DFT results

| Formula | Space group | Case | Theory | Result | experiment |
|---|---|---|---|---|---|
| Mn2Fe3Al4 | I4/mmm | - | r2SCAN | volume 13.0 Å^3/atom | - |
| cubic inverse perovskite Ca<sub>3</sub>GeO | - | +3% (001) biaxial strain, out-of-plane dimension fixed | HSE06 | calculated minimum direct band gap 0.397 eV | Ca3GeO (Imma): optical gap 0.8 eV (from a Tauc plot for a direct gap, at room temperature, by diffuse reflectance, on a pressed powder) |
| B4 zinc oxide | - | (N<sub>O</sub> + N<sub>O</sub>) complex | r2SCAN | (2+/-) CTL above the VBM 0.76 eV; (-/2-) CTL above the VBM 1.50 eV | - |
| zinc-blende ZnTe(100)/tetragonal BaO<sub>2</sub>(001) heterojunction | - | - | r2SCAN+rVV10 with HSE06 band edges | VBM of the film relative to the substrate 1.95 eV; CBM of the film relative to the substrate 0.123 eV | - |
| Fm-3m PbSe(100) on Fd-3m MgRh2O4(100) | - | - | r2SCAN+rVV10 with HSE06 band edges | VBM of the film relative to the substrate 0.86 eV | - |
| F-43m InP(110) on P63/mmc BN(0001) | - | - | r2SCAN+rVV10 with HSE06 band edges | VBM of the film relative to the substrate 1.23 eV; CBM of the film relative to the substrate -2.91 eV | - |
| tetragonal titanium diphosphide | P4/nmm | - | r2SCAN | bare conduction-electron plasma energy E<sub>p</sub> 3.73 eV; minimum unscreened ħω_p over polarizations 1.86 eV; lowest plasmon frequency 20.53 eV; solar absorptance of an opaque sample 45 %; visible light transmittance of a 10 nm film 14 %; spectral width of the hyperbolic regime 0.00 eV | - |
| monoclinic In<sub>4</sub>Se<sub>3</sub>S<sub>2</sub> | C2/m | - | r2SCAN+rVV10 | percent change in lattice parameter a per 1% change in volume 0.43; per cent change in b-axis length for a unit-cell volume change of 1 per cent 0.19; percentage lattice strain Δc/c at 1% volume dilatation 0.43 | - |